Calculated properties

crystal	space group	measured	functional	result
Ta$_2$O$_5$ (tantalum pentoxide)	C2/m	Ta2O5 (Amm2): band gap 4.0 eV (powder, diffuse reflectance); Ta2O5 (phase not stated): band gap 4.0 eV (approximate)	GW (G0W0@r²SCAN)	computed minimum direct energy gap 5.04 eV; VBM quasiparticle weight Z 0.75; quasiparticle weight at the conduction band minimum 0.81; computed E$_{gap}$ with SO coupling 4.17 eV; computed direct gap E$_g$,dir with spin-orbit coupling included 5.00 eV
MoAl$_3$Si$_2$O$_{10}$	Pm	-	HSE	computed minimum direct energy gap 3.50 eV
Al$_4$Ga$_6$O$_{15}$	C2/m	-	HSE	computed minimum direct energy gap 4.43 eV
GaTl$_5$F$_8$	F$\bar{4}$3m	-	r²SCAN	computed minimum direct energy gap 4.09 eV; computed E$_{gap}$ with SO coupling 3.85 eV